Computed values

When SmTaC2 in R-3m is calculated with r2SCAN, the formation energy is -0.48 eV atom⁻¹.

We ran r2SCAN on CaBiF7 in C2/c and found that its formation energy is -2.76 eV atom⁻¹.

When ReErSi in Cmcm is calculated with r2SCAN, the formation energy is -0.55 eV atom⁻¹.

We ran r2SCAN+rVV10 on TaSiC2 in P3m1 and found that its formation energy is -0.33 eV atom⁻¹.

We ran r2SCAN on ordered NaAu4In0.5Al3.5 in C2 and found that its formation energy is -0.43 eV atom⁻¹.

When V5Fe2B12 in Immm is calculated with PBE, the formation energy is -0.68 eV atom⁻¹.

We ran r2SCAN+rVV10 on BiAlCl6 in R-3 and found that its formation energy is -1.48 eV atom⁻¹.

We ran PBE on TaBaO2N in P3121 and found that its formation energy is -2.38 eV atom⁻¹.

We ran HSE06 on Th2BeO5 in Cm and found that its formation energy is -3.51 eV atom⁻¹.

When Ni3PtSiGe3 in Pm is calculated with PET-OMat-S (machine-learned potential), the formation energy is -0.36 eV atom⁻¹.

When AlPt2Mg in P4/mmm is calculated with r2SCAN, the formation energy is -1.03 eV atom⁻¹.

When H2B2P2O7 in P21212 is calculated with r2SCAN, the formation energy is -1.98 eV atom⁻¹.

When InAl3O6 in R3 is calculated with PBEsol, the formation energy is -2.70 eV atom⁻¹.

We ran r2SCAN+rVV10 on SrBa2LiN in Cmcm and found that its formation energy is -0.40 eV atom⁻¹.

When InP (cubic, F-43m) is measured, the formation enthalpy is -85 kJ/mol. When wurtzite InP in P63mc is calculated with r2SCAN, the formation energy is -0.38 eV atom⁻¹.

We ran PBEsol on Mg4TeSSe2 in I-42m and found that its formation energy is -1.15 eV atom⁻¹.

When Li2TiSnS4 in Cm is calculated with r2SCAN, the formation energy is -1.20 eV atom⁻¹.

We ran r2SCAN+U on Cr2CuO7 in C2/c and found that its formation energy is -1.43 eV atom⁻¹.

When V4C2N in P4122 is calculated with r2SCAN, the formation energy is -0.81 eV atom⁻¹.

When half-Heusler SnAuLu is calculated with PET-OMAD-S (machine-learned potential), the formation energy is -0.82 eV atom⁻¹.

Experimentally, PbO (Pbcm) has a formation enthalpy of -217.3 kJ/mol, or -1.126 eV/atom (massicot, 298 K). When orthorhombic PbO is calculated with HSE06+D3, the formation energy is -1.04 eV atom⁻¹.

Measurements on CaSiF6 (tetragonal) find a formation enthalpy of -2824 kJ/mol (298.15 K). We ran r2SCAN+U on CaSiF6 in R-3 and found that its formation energy is -3.79 eV atom⁻¹.

We ran PBEsol on delafossite CuGaO2 in R-3m and found that its formation energy is -1.38 eV atom⁻¹.

We ran MACE-MPA-0 (machine-learned potential) on Ta2HfSr3O9 in Cmmm and found that its formation energy is -3.17 eV atom⁻¹.

In the lab, Ni2HfAl (Fm-3m) shows a formation enthalpy of -232.8 kJ/mol (high-temperature direct synthesis calorimetry). We ran PBEsol on Heusler Ni2HfAl in Fm-3m and found that its formation energy is -0.64 eV atom⁻¹.

We ran r2SCAN on Cu2Ru in I4/mmm and found that its formation energy is 0.23 eV atom⁻¹.

We ran r2SCAN+rVV10 on Sn2BiS2Br3 in Cmc21 and found that its formation energy is -0.67 eV atom⁻¹.

When LiN in Immm is calculated with r2SCAN, the formation energy is -0.39 eV atom⁻¹.

We ran r2SCAN on Tc4Li6O17 in R-3 and found that its formation energy is -1.77 eV atom⁻¹.

We ran r2SCAN on Rh2Mg2U in I4/mmm and found that its formation energy is -0.48 eV atom⁻¹.

Measurements on Na2O2 (hexagonal, P-62m) find a formation enthalpy of -513.2 kJ/mol (298 K). When Na2O2 in I41/a is calculated with r2SCAN+rVV10, the formation energy is -1.07 eV atom⁻¹.

We ran r2SCAN+rVV10 on a two-dimensional (2D) nanosheet of GeBiSbTe4 in R3m (1 layer) (remark: doubtful: it includes the strain energy of another functional's geometry) and found that its formation energy is -0.10 eV atom⁻¹.